Computed values

amorphous silicon aluminum yttrium oxynitride (Si0.58Al0.24Y0.18O1.634N0.104) was studied in HSE06 (remark: a learned potential made the glass), where its computed gap with tail states equals 5.206 eV.

Within B3PW91, a neutral N vacancy (next to 2 Al and 2 Sc) in Sc5Al3N8 in P-4 (32-atom cell) is found to have a computed widest gap near the Fermi level of 1.156 eV, a computed gap between filled and empty levels of 1.014 eV, a net spin moment of the cell of 1 μB and a largest spin moment on one atom of 0.131 μB.

Within r2SCAN+rVV10, Pr(NO3)3·6H2O in P-1, triclinic is found to have an electron effective mass of 23.00 m_e.

MgCd2Zn3O6 in R3, rhombohedral was studied in vdW-DF3-opt1, where its computed smallest direct gap equals 0.648 eV.

Within r²SCAN, Y5Ru in C2/m, monoclinic is found to have an elastic constant (C46) of -5.0 GPa.

Within HSE06, GaSbO3 in P21/c is found to have a magnetic moment of 0.0 μB/atom.

Within PBEsol, YFe2GeSi in I4mm (+1.5% biaxial strain in the (001) plane) is found to have a volume of 15 Å³/atom.

Within r²SCAN, Ta4CoNi in I422 is found to have a field gradient Vzz (Ta) of 9.62 ×10²¹ V/m², a field gradient's asymmetry (Ta) of 0.59, a quadrupole coupling size (Ta) of 737 MHz, a highest NQR line (Ta) of 152 MHz, a field gradient Vzz (Co) of 2.36 ×10²¹ V/m² and a field gradient's asymmetry (Co) of 0.00.

Within r²SCAN, SrCoGe3 in Cmmm, orthorhombic is found to have a states at the Fermi level per eV per atom of its element (Sr 4d) of 0.24, a states at the Fermi level per eV per atom of its element (Co 3d) of 1.12, a states at the Fermi level per eV per atom of its element (Ge 4s) of 0.041 and a states at the Fermi level per eV per atom of its element (Ge 4p) of 0.26.

Within r²SCAN, ThMg3 in P63/mmc, hexagonal is found to have a formation energy of 0.0 eV/atom.

amorphous Te-Se-Ge (43 at.% Se and 5 at.% Ge, balance Te) was studied in r2SCAN+rVV10 (remark: a learned potential made the glass), where its harmonic heat capacity (500 K) equals 0.237 J/(g K) and its harmonic heat capacity (600 K) equals 0.238 J/(g K).

Within r²SCAN, SnGe4C in P3m1 is found to have a density of 5.520 g/cm³, a mean distance to the nearest neighbour of 2.269 Å, a lattice constant a of 3.884 Å, a lattice constant c of 9.698 Å and a mean distance from the C site to its 4 nearest neighbours of 2.225 Å.

Within r²SCAN, TiCrAlC in P63mc, hexagonal is found to have a largest spin moment within a sphere of 1.30 μB and a best other order less best altermagnet of -27 meV per magnetic atom.

zincblende aluminum arsenide was studied in r2SCAN+rVV10, where its volume equals 23 Å³/atom. In the lab, it shows a volume of 22.67 Å³/atom (diffraction).

Tl2AgCu2F7 in I4/mmm, tetragonal was studied in r2SCAN+U, where its energy above hull equals 37 meV/atom, its density equals 7.17 g/cm³ and its formation energy with spin-orbit coupling equals -1.741 eV/atom.

Ni3Zn in Pm-3m, cubic was studied in r²SCAN, where its permittivity at 633 nm (ε1) equals -12 and its permittivity at 633 nm (ε2) equals 20.

Within r²SCAN, Sr2Ca2AsBiO in I4mm, tetragonal ((110)-plane biaxial strain: -1.5%) is found to have a strain normal to the (110) plane of 0.563 %.

Within r²SCAN, Sc2AuZn in P4/mmm, tetragonal is found to have a root-mean-square Fermi velocity of 5.16 10⁵ m/s, a plasma frequency along a of 2.93 eV, a plasma frequency along b of 2.93 eV and a plasma frequency along c of 4.91 eV.

La4BiTe2Se in P2/m, monoclinic was studied in r2SCAN+rVV10, where its elastic constant (C46) equals 25.1 GPa.

Within r²SCAN, InNb2N3 in P-6m2, hexagonal (spin polarization neglected) is found to have a formation energy of -0.8 eV/atom.

Within PET-OMat-S (machine-learned potential), TaNbW6 in P4/mmm is found to have a lowest optical phonon at the zone centre (negative if imaginary) of 127.0 cm⁻¹.

TbWB4 in Pbam was studied in r²SCAN (remark: 4f levels left out), where its energy above hull equals 0.0 meV/atom, its density equals 10.04 g/cm³ and its formation energy with spin-orbit coupling equals -0.634 eV/atom.

Within r2SCAN+SOC, ScFe2 in Fd-3m is found to have an orbital moments (spins along a, Sc) of -0.003 μB and an orbital moments (spins along a, Fe) of 0.034 μB.

Within r2SCAN+U, Ca3PuTi4O12 in Pm is found to have a states at Fermi level with spin-orbit coupling of 0.18 per eV per atom.